* Na2Mn(SO4)2 [C2/c]: r2SCAN+U magnetic moment per atom 0.00 μB/atom
* MoNbBa2O6 [Fm-3m], under 5 GPa pressure: MS-PBEl (remark: not the ground state) magnetic moment per atom 0.24 μB/atom
* CoTa2Ti2 [I4/mmm]: r2SCAN meta-GGA magnetic moment per atom 0.00 μB/atom
* FeCuO2 [C2/m], +1.2% equibiaxial strain in (001): DFT (PBEsol) magnetic moment per atom 0.00 μB/atom; vs measured: unstrained FeCuO2 (delafossite, rhombohedral, R-3m): saturation moment per atom 1.25 μB (powder, in a saturating field, 8 K, pulsed-field magnetization)
* Pu2Na3SbSe6 [C2/m]: r2SCAN+rVV10 magnetic moment per atom 0.83 μB/atom
* Pt4Y3Ba8O18 [Pm-3m]: r2SCAN meta-GGA magnetic moment per atom 0.03 μB/atom
* BeMgSe2 [Pmn21]: r2SCAN+rVV10 magnetic moment per atom 0.00 μB/atom
* LuLa2B3N6 [P-1]: r2SCAN+rVV10 magnetic moment per atom 0.00 μB/atom